According to DFT-HSE06, triclinic Li₆Co₂O₇ (space group #2) has a calculated Eg (direct) of 2.47 eV.
According to DFT-HSE06, monoclinic Cs₂BeO₂ (space group #14) has a calculated Eg (direct) of 4.49 eV and a calculated fundamental gap including spin–orbit effects of 4.40 eV.
Experiment gives Rb2ZrBr2Cl4 (alloy, Fm-3m) an optical gap of 3.78 eV (optical band gap). At the DFT-HSE06 level, Rb2ZrBr2Cl4 (space group I4/mmm) shows a calculated Eg (direct) of 4.25 eV, a calculated fundamental gap including spin–orbit effects of 4.12 eV and a calculated direct gap Eg,dir with spin-orbit coupling included of 4.12 eV.
According to r2SCAN+rVV10, orthorhombic LiCaN (space group #62) has a calculated Eg (direct) of 1.89 eV.
At the r2SCAN+rVV10 level, rhombohedral Zn₅TeSe₄ (space group #160) shows a calculated Eg (direct) of 0.98 eV.
At the DFT-HSE06 level, triclinic Ba₄Bi₂O₉ (space group #2) shows a calculated Eg (direct) of 2.23 eV, a calculated fundamental gap including spin–orbit effects of 2.25 eV and a calculated direct gap Eg,dir with spin-orbit coupling included of 2.26 eV.
According to DFT-HSE06, rhombohedral Mn₃GeI₈ (space group #166) has a calculated Eg (direct) of 3.18 eV and a calculated fundamental gap including spin–orbit effects of 3.07 eV.
Experimentally, Pb3(AsO4)2 (phase not stated) has a density of 7.8 g/cm³. At the DFT-HSE06 level, monoclinic Pb₃(AsO₄)₂ (space group #15) shows a calculated Eg (direct) of 4.29 eV, a volumetric mass density of 6.63 g/cm3 and an energy above the lowest-energy combination of other phases of -63 meV/atom.
At the DFT-HSE06 level, orthorhombic KSc₂F₇ (space group #65) shows a calculated Eg (direct) of 8.38 eV.
According to DFT-HSE06, RbGdP4O12 (space group P21/c) has a calculated Eg (direct) of 7.51 eV.
According to DFT-HSE06, BaPrAlSe4 (space group P21/m) (remark: 4f levels left out) has a calculated Eg (direct) of 2.26 eV.
At the HSE06+D3 level, rhombohedral ScAsTe₃ (space group #160) shows a calculated Eg (direct) of 1.00 eV, a volumetric mass density of 6.25 g/cm3 and an energy above the lowest-energy combination of other phases of 17 meV/atom.